DFT results

Q: What does SevenNet-0 (machine-learned potential) give for InNi₄U (F4̄3m) (+1% strain applied along the [110] axis)?
A: The volume is 14.4 Å³/atom.

Q: What does PET-MAD-S 1.6 (machine-learned potential) give for Bi₄Ta₃Hf₂ (Cm)?
A: The volume is 23.8 Å³/atom.

Q: What does r2SCAN+rVV10 give for Mg₃Ca₆SiSb₂N₂ (P3̄m1)?
A: The volume is 21.9 Å³/atom.

Q: What does DFT (r2SCAN) give for NaAgS (F-43m)?
A: The volume is 20.5 Å³/atom.

Q: What does r2SCAN+D3(BJ) give for FeS (P4/nmm) (+2% strain applied along the [100] axis)?
A: The volume is 15.8 Å³/atom.
In the lab, unstrained FeS (P4/nmm) shows a volume of 16.98 Å³/atom (diffraction).

Q: What does DFT (r2SCAN) give for CaSb₃F₁₅ (P2₁2₁2₁)?
A: The volume is 16.4 Å³/atom.

Task: estimate the r2SCAN+rVV10 result for Ag3Sb4Te8 (R-3m).
Answer: volume 29.0 Å³/atom

Q: What does DFT (r2SCAN) give for LiPt4PdSb (P4/mmm)?
A: The volume is 16.5 Å³/atom.

Task: estimate the hybrid DFT (HSE06) result for Al3B2As5 (Imm2) (-3% biaxial strain in the (100) plane).
Answer: volume 18.1 Å³/atom

Q: What does DFT (r2SCAN) give for ZnCuLa₂ (P4/mmm)?
A: The volume is 25.4 Å³/atom.

Task: estimate the CHGNet 0.3.0 (machine-learned potential) result for La₆Sb₃Se₂S (C2/m) (+1.5% strain applied along the [010] axis).
Answer: volume 31.4 Å³/atom

Q: What does rMS-RPBEl give for Ga₄SrBaO₈ (P3̄1m)?
A: The volume is 15.1 Å³/atom.

Task: estimate the DFT (r2SCAN) result for Mg₄B₆O₁₃ (I4̄3m).
Answer: volume 9.1 Å³/atom

Task: estimate the DFT (r2SCAN) result for Ni₂MgY₂ (P4/mbm).
Answer: volume 20.2 Å³/atom

Task: estimate the DFT-PBEsol result for PdSrF₆ (R3̄m).
Answer: volume 13.1 Å³/atom

Task: estimate the DFT (r2SCAN) result for AlNi₅P (P4/mmm).
Answer: volume 11.3 Å³/atom

Q: What does DFT (r2SCAN) give for Bi₂In₈AsP₃ (Pm)?
A: The volume is 25.2 Å³/atom.

Task: estimate the r2SCAN0 result for γ-PbCsI₃ (Pnma).
Answer: volume 48.4 Å³/atom
As measured, it has a volume of 47.46 Å³/atom (295 K, diffraction).

Q: What does PET-OMat-S (machine-learned potential) give for NiGdP₂ (P4/nmm)?
A: The volume is 16.8 Å³/atom.

Q: What does DFT-PBEsol give for orthorhombic CaZrO3 (Pnma)?
A: The volume is 12.7 Å³/atom.
Experiment gives CaZrO3 (Pnma) a volume of 12.87 Å³/atom (diffraction).

Task: estimate the DFT (r2SCAN) result for CuYOS (P4/nmm).
Answer: volume 15.1 Å³/atom

Q: What does DFT (r2SCAN) give for Sn₂AuPt (Pmmn)?
A: The volume is 21.9 Å³/atom.

Q: What does DFT-PBEsol give for AlIn₂P₃ (C222₁)?
A: The volume is 23.6 Å³/atom.

Q: What does PET-MAD-S 1.6 (machine-learned potential) give for In4Ga2P3As3 (P-4m2)?
A: The volume is 25.1 Å³/atom.

Q: What does DFT (r2SCAN) give for AuIrS₄ (P2/m) (+1.5% isotropic strain within the (001) plane)?
A: The volume is 19.4 Å³/atom.

Task: estimate the DFT (r2SCAN) result for SnTiS₂ (R3̄m).
Answer: volume 21.3 Å³/atom

Task: estimate the DFT (r2SCAN) result for Y4AgHg3 (Im-3m).
Answer: volume 25.0 Å³/atom

Q: What does rev-vdW-DF2 give for MoO₂ (R3m)?
A: The volume is 11.4 Å³/atom.
As measured, MoO2 (P21/c) has a volume of 10.83 Å³/atom (diffraction).

Q: What does MACE-MPA-0 (machine-learned potential) give for InCdLiSe₃ (Cm)?
A: The volume is 27.9 Å³/atom.

Task: estimate the r2SCAN+rVV10 result for C₈H₁₂F₆N₄O₆S₂Zn (P1̄).
Answer: volume 10.7 Å³/atom

Task: estimate the DFT-PBEsol result for ordered Ta₀.₂₅Nb₀.₇₅P₂ (P1) (+1.2% isotropic strain within the (001) plane).
Answer: volume 15.9 Å³/atom

Q: What does hybrid DFT (HSE06) give for AlBa₃N₃ (C2/m)?
A: The volume is 19.3 Å³/atom.